Q: What does HSE06 give for NbRh (space group P2/m) (at 6 GPa)?
A: The volume per atom is 15.1 Å^3/atom.
In experiments on NbRh (P4/mmm) at ambient pressure, the volume is 15.38 Å³/atom (diffraction).

Q: What does r²SCAN give for MgPtAu2 (space group P4/mmm)?
A: The D(E_F) with spin-orbit interaction is 0.17 per eV per atom.